orthorhombic AgSr2GeSi2 (space group Fmmm) / r²SCAN / B_0 60 GPa
hcp hafnium metal (space group P6_3/mmc) / B3LYP / B_0 109 GPa [measured: bulk modulus = 109 GPa]
orthorhombic Sc5Sb2 (space group Cmcm), compare: mixture / PBEsol against the same mixture relaxed again / formation energy with respect to competing phases (PBEsol) 16 meV atom⁻¹
LaTaCo (space group P4/nmm) / r²SCAN / electric field gradient V_zz at La -3.83 ×10²¹ V/m² / η_Q(La) 0.00 / magnitude of C_Q(La) 19.1 MHz / max. NQR freq. (La) 4.09 MHz / electric field gradient V_zz at Ta 20.8 ×10²¹ V/m² / η_Q(Ta) 0.00
Y2Ga2Se (space group R-3m) / PET-MAD-S 1.6 (machine-learned potential) (remark: without LO-TO splitting) / highest phonon wavenumber at q = 0 (without LO–TO splitting) 262 cm⁻¹
LaS(100) [Fm-3m]/Ta2C(01-11) [P-3m1] interface / r²SCAN+rVV10 / work of separation (WoS) 1.84 J/m^2 / minimum atom–atom distance between film and substrate 2.74 Å / contact potential difference V_CPD -2.57 eV
hexagonal Lu5Si3 (space group P6_3/mcm) / GGA-PBE / atomic volume 23 Å^3/atom [measured: volume = 22.35 Å³/atom (diffraction)]
orthorhombic SnScSe3 (space group Cmc2_1) / HSE06 with spin–orbit coupling / intrinsic σ/τ at room temperature 140 ×10¹⁸ per Ω m s / intrinsic σ/τ at 600 K 140 ×10¹⁸ per Ω m s / intrinsic σ/τ at 900 K 140 ×10¹⁸ per Ω m s
Li2Cd3(SeO3)4 (space group P-1) / r²SCAN / Bader partial charge averaged over Li sites 0.91 e / Bader partial charge averaged over Cd sites 1.39 e / Bader partial charge averaged over Se sites 2.05 e / Bader partial charge averaged over O sites -1.18 e
tetragonal MgFr3H5 (space group I4/mcm) / r²SCAN+rVV10 / electric field gradient V_zz at Mg -0.29 ×10²¹ V/m² / η_Q(Mg) 0.00 / magnitude of C_Q(Mg) 1.42 MHz / max. NQR freq. (Mg) 0.425 MHz
tetragonal Al4Nb2Hf (space group I4/mmm) / r²SCAN / Hf 5d contribution to N(E_F) in states per eV per Hf atom 0.44 / Nb 4d contribution to N(E_F) in states per eV per Nb atom 0.41 / Al 3p contribution to N(E_F) in states per eV per Al atom 0.059
monoclinic SnRhTe (space group P2_1/c) / r²SCAN / single-crystal elastic constant C11 176 GPa / single-crystal elastic constant C12 61.5 GPa / single-crystal elastic constant C13 63.8 GPa / single-crystal elastic constant C22 221 GPa / single-crystal elastic constant C23 59.4 GPa / single-crystal elastic constant C33 167 GPa
tetragonal Cr3V2 (space group I4/mmm), -1% biaxial strain in the (110) plane / r²SCAN / min. optical phonon freq. at Γ (imag. as negative) 126.8 cm⁻¹
hexagonal ZnCdMgSe3(10-10) surface (space group P6_3mc), 7.2 Å film / GGA-PBEsol / E_vac − E_VBM 5.7 eV
WMoS3Se (space group Pmc21), sheet, 3 layers / PET-MAD-S 1.6+D3(BJ) (machine-learned potential) / cleaving energy 0.5 J/m^2
monoclinic La6Sb3As2P (space group C2/m) / r²SCAN+rVV10 / σ_abs/V for a small spherical nanoparticle in water at λ = 400–700 nm 11 μm²/μm³ / σ_abs/V for a small spherical nanoparticle in water at λ = 700–1350 nm 5.1 μm²/μm³
BaIn2F8 (space group C2/m) / r²SCAN / net magnetic moment μ 0.0 Bohr magnetons per atom
hexagonal Rb3OI (space group P6_3/mmc), neutral O vacancy, 30-atom cell, from the pure elements / GGA-PBEsol / defect formation enthalpy ΔH_f 3.9 eV
YCuS2 (space group P212121), (010) surface, ending in S over S / r²SCAN / surface energy σ 0.6 J/m^2
tetragonal RuCaC (space group P4/nmm) / PBEsol+DMFT / largest lasting magnetic moment of any d shell in the paramagnetic regime 0.038 μ_B / largest instantaneous d-electron local moment 1.486 μ_B / effective mass enhancement 1.047
rhombohedral SnCuPd4Sc2 (space group R-3m) / r²SCAN / real relative permittivity (n² − k²) at 633 nm -2.9 / imaginary relative permittivity (2nk) at 633 nm 8.8
rhombohedral TlOsBr6 (space group R-3m) / GGA-PBEsol (remark: doubtful) / CBM effective mass 1.03 m₀
triclinic C16H12BrFO2S (space group P-1) / r²SCAN with spin–orbit coupling / spin splitting of the valence band 0.00 meV / valence-band spin-splitting constant 0.00 eV Å / conduction-band spin splitting 0.00 meV / k-linear conduction-band spin-splitting coefficient 0.00 eV Å
monoclinic Mo5Ti (space group C2/m) / r²SCAN / DOS at E_F 0.53 per eV per atom
hexagonal Sn3ZnZr5 (space group P6_3/mcm) / r²SCAN / Bader partial charge averaged over Zr sites 1.15 e / Bader partial charge averaged over Zn sites -1.06 e / Bader partial charge averaged over Sn sites -1.56 e
trigonal calcium tantalum gallium silicate (Ca3Ga3TaSi2O14) (space group P321) / r²SCAN / longitudinal piezoelectric e constant maximised over direction 0.21 C/m² / maximum longitudinal piezoelectric coefficient d_33* 2.7 pC/N / highest shear-mode piezoelectric charge coefficient 38.2 pC/N / magnitude of d_h 0.0 pC/N / longitudinal piezoelectric g constant maximised over direction 12.0 mV m/N / maximum piezoelectric coupling k² for the thickness mode 0.1 %
Fe2ScCl8 (space group Cm) / r²SCAN+U+rVV10 shifted to the HSE06 gap / calculated absorption onset relative to the band gap 0.06 eV / energy at which direct absorption first reaches 10 per micrometre 1.68 eV / direct-transition absorption coefficient α(589 nm) 0.096 per μm / η_max of an ideal 0.5 μm thick solar cell (direct transitions only) 14.8 %
gamma-zirconium monohydride, Zr-site Hf, 12.5% Hf / r²SCAN / lattice parameter a 3.244 Å / lattice parameter c 4.945 Å / doped-site bond distance d_avg, averaged over the 4 nearest neighbours 2.016 Å / ΔV_atom/V_atom -0.836 %
orthorhombic AlZn2Y2 (space group Cmmm) / r²SCAN / resistivity–mean free path product along the worst axis 20.4 ×10⁻¹⁶ Ω m²
triclinic Au2Mg13 (space group P-1) / r²SCAN / DOS at E_F 0.35 per eV per atom
perovskite potassium trifluoronickelate (space group Pm-3m), K-site Sr, 1 in 6 / LDA (remark: doubtful) / net spin magnetisation per cell 0.001 μ_B / highest spin moment of any atom 1.367 μ_B
monoclinic Cd2OS (space group Cm) / r²SCAN with spin–orbit coupling (remark: The undoped crystal's own electrons and holes change the coefficient by 10 μV/K or more up to 10¹⁸ per cm³ at 600 K and up to 10¹⁹ at 900 K, and the second set's often at heavier doping and lower temperature too. Those values, of which some even have their sign reversed, hang on the gap, and on giving electrons and holes the same relaxation time. r2SCAN usually makes a gap too narrow. HSE06 gives these bands a gap of 1.19 eV) / S (undoped, τ ∝ 1/DOS, 300 K) -884 μV/K / S (undoped, τ ∝ 1/DOS, 600 K) -417 μV/K / S (undoped, τ ∝ 1/DOS, 900 K) -266 μV/K